Table 6. Electron affinity of some elements
Element	EA (kJ/mol)
Eu	11
Ca	2.4